[r²SCAN] AlF3 (Pm-3m), neutral Al vacancy, Al-rich: formation energy = 19.67 eV
[r²SCAN] Mg3Au4Al2 (C2/m) (remark: metallic, and in good metals electrons carry most of the heat): bulk over shear modulus = 3.45, longitudinal sound speed = 3.71 km/s, transverse sound speed = 1.70 km/s, mean sound speed = 1.91 km/s, Debye temperature = 217 K, minimum lattice thermal conductivity = 0.58 W/(m K)
[r2SCAN+rVV10] KC6HO4Cl2·2H2O (P2_1/c, monoclinic), (100) slab, terminated by half a layer of H, with O beneath, from the bulk band edges: surface electron affinity = 4.41 eV
[r²SCAN] Y2PtAs2 (P63mc): colour CIELAB (L*) = 69, colour CIELAB (a*) = 8, colour CIELAB (b*) = 0.00, colour CIELAB (C*) = 8
[r²SCAN] GdTaSi (P4/nmm, tetragonal): volume = 21.0 Å³ per atom
[r2SCAN shifted to the HSE06 gap] ZrGe2O6 (P-31m): onset of direct absorption at 1 per μm = 5.50 eV, calculated onset above band gap = 0.17 eV, onset of direct absorption at 10 per μm = 6.00 eV, direct absorption at 589 nm = 0.00 per μm, efficiency of an ideal solar cell 0.5 μm thick by direct absorption = 0.0 %
[r²SCAN] UAsSe (P4/nmm): colour CIELAB (L*) = 63, colour CIELAB (a*) = 12, colour CIELAB (b*) = 0.00, colour CIELAB (C*) = 12
[r²SCAN] Bi4O7 (P-1, triclinic), (101) slab (remark: may be polar): surface energy = 0.59 J/m²
[HSE] K2MgHfTe4 (P2/m, monoclinic): calculated least direct gap = 1.03 eV, calculated band gap with spin-orbit coupling = 0.74 eV, calculated least direct gap with spin-orbit coupling = 0.74 eV
[r2SCAN+U] TiTa3O6 (R-3): vibrational free energy (50 K) = 66 meV/atom, vibrational free energy (100 K) = 65 meV/atom, vibrational free energy (200 K) = 56 meV/atom, vibrational free energy (298 K) = 41 meV/atom, vibrational free energy (600 K) = -43 meV/atom, vibrational free energy (1000 K) = -210 meV/atom
[r²SCAN] TiNbZn (C2/m, monoclinic): field gradient Vzz (Ti) = 1.29 ×10²¹ V/m², field gradient's asymmetry (Ti) = 0.63, quadrupole coupling size (Ti) = 7.69 MHz, highest NQR line (Ti) = 1.58 MHz, field gradient Vzz (Nb) = -2.80 ×10²¹ V/m², field gradient's asymmetry (Nb) = 0.77
[r²SCAN] LaYPt4Ge4 (P4mm, tetragonal): plasma frequency = 4.58 eV, rms Fermi velocity = 5.49 ×10⁵ m/s, resistivity times mean free path = 13.7 ×10⁻¹⁶ Ω m², lowest plasma frequency = 2.39 eV, highest plasma frequency = 5.35 eV, resistivity times mean free path along best axis = 10.2 ×10⁻¹⁶ Ω m²
[r2SCAN+rVV10 shifted to the HSE06 gap] ScInTeSe (R3m): refractive index at 589 nm (across c) = 4.08, refractive index at 589 nm (along c) = 4.20
[GGA-PBEsol] SrTaH7 (P21/m) (remark: doubtful: two programs disagree under PBEsol): mean electron effective mass = 2.31 electron masses
[MS-PBEl] YScIn2N4 (P4/mmm, tetragonal), +2.4% biaxial strain in the (001) plane: energy relative to the unstrained cell = 11.94 meV/atom, mean in-plane stress, positive in tension = 6.460 GPa
[r2SCAN+rVV10] SnO (Cmce, orthorhombic): calculated band gap = 1.57 eV [measured: SnO (P4/nmm): band gap = 0.7 eV (indirect, optical absorption)]
[r²SCAN] Ir2MnSn (Cmmm, orthorhombic): density = 14.93 g/cm³, energy above competing phases = 109 meV/atom, cohesive energy = 5.44 eV/atom, states at Fermi level = 0.34 per eV per atom
[SG4] Sc3Ru2Cd (P4/mmm, tetragonal): lowest optical phonon at the zone centre (negative if imaginary) = 81.92 cm⁻¹
[diffusion Monte Carlo on cohesion (with LDA's fixed nodes, against r2SCAN)] wurtzite BeTe: correction by diffusion Monte Carlo to the cohesive energy = -0.09 eV per atom
[r²SCAN] LaPtIn (P-62m, hexagonal): states at the Fermi level = 0.79 per eV per atom
[r²SCAN] Zr4InC2Se (P-6m2, hexagonal): elastic constant (C11) = 279 GPa, elastic constant (C12) = 71.5 GPa, elastic constant (C13) = 73.8 GPa, elastic constant (C33) = 260 GPa, elastic constant (C44) = 97.1 GPa
[r²SCAN] SbO2 (P4_2/mnm, tetragonal): formation energy = -1.21 eV per atom [measured: Sb2O4 (phase not stated): formation enthalpy = -895 kJ/mol, or -1.55 eV/atom (298 K)]
[r2SCAN+SOC] Hf2Se3S (P-3m1, trigonal), negative charge carriers (e⁻) (remark: The undoped crystal's own electrons and holes change the coefficient by 10 μV/K or more up to 10¹⁸ per cm³ at 600 K and up to 10¹⁹ at 900 K, and the second set's often at heavier doping and lower temperature too. Those values hang on the gap, and on giving electrons and holes the same relaxation time. r2SCAN usually makes a gap too narrow. HSE06 gives these bands a gap of 1.05 eV): Seebeck coefficient at 600 K (doping 1e+18 per cm³) = -621 μV/K, Seebeck coefficient at 600 K (doping 1e+19 per cm³) = -441 μV/K, Seebeck coefficient at 600 K (doping 1e+20 per cm³) = -255 μV/K, Seebeck coefficient at 600 K (doping 1e+21 per cm³) = -118 μV/K
[HSE06 with r2SCAN's spin-orbit shift] monolayer MgCl2 stacked on monolayer PdS2: calculated lower sheet's gap = 2.21 eV, calculated upper sheet's gap = 7.44 eV
[GFN1-xTB (tight binding)] monoclinic Ga2O3, -1.6% uniaxial strain along [100]: volume = 11.1 Å³ per atom [measured: unstrained Ga2O3 (C2/m): volume = 10.44 Å³/atom (273 K, diffraction)]
[r²SCAN] Mg4(CN2)N2 (Pnma, orthorhombic): electron density of states mass = 0.45 m_e, effective density of conduction states at 300 K = 7.5e+18 per cm³, distance to the next conduction band = 0.65 eV, hole mass = 1.1 m_e, hole density of states mass = 3.2 m_e, effective density of valence states at 300 K = 1.4e+20 per cm³
[HSE] Ba3AgF7 (Cmcm): calculated band gap = 4.76 eV
[HSE] Sr2SnSe3F2 (Pnma, orthorhombic): calculated least direct gap = 2.47 eV, calculated band gap with spin-orbit coupling = 2.34 eV, calculated least direct gap with spin-orbit coupling = 2.34 eV [measured: Sr2SnSe3F2 (orthorhombic): band gap = 2.24 eV]
[r2SCAN+rVV10 with HSE06 band edges] monolayer MoSe2 stacked on monolayer In2Se3-oct: electron barrier from the lower sheet into the upper = 1.41 eV
[PBEsol on HSE06 bands+SOC] CdI2-type HfS2: electron mobility at 300 K (mean over directions) = 28.88 cm²/(V s), electron mobility at 300 K (in the basal plane) = 37.16 cm²/(V s), electron mobility at 300 K (along c) = 12.33 cm²/(V s), electron mobility at 300 K (along the stress) = 37.16 cm²/(V s), electron mobility at 300 K (across the stress, on average) = 24.74 cm²/(V s), hole mobility at 300 K (mean over directions) = 22.22 cm²/(V s)
[r2SCAN+DMFT at 600 K with a fixed double counting] Nb3Mn2Pd (I41/amd), double counting: fixed, bands: r2scan, kelvin: 600: magnetic ions' share of the states at the poorer edge of the gap by DMFT, taken as 0 if there is no gap or a wide band sets it = 0.00 %
[r2SCAN shifted to the HSE06 gap] CsSn2(AsO4)3 (R-3c): refractive index at long wavelengths = 1.72, electronic permittivity = 2.94, refractive index at 589 nm = 1.74, birefringence at long wavelengths = 0.026, birefringence at 589 nm = 0.028, Abbe number = 43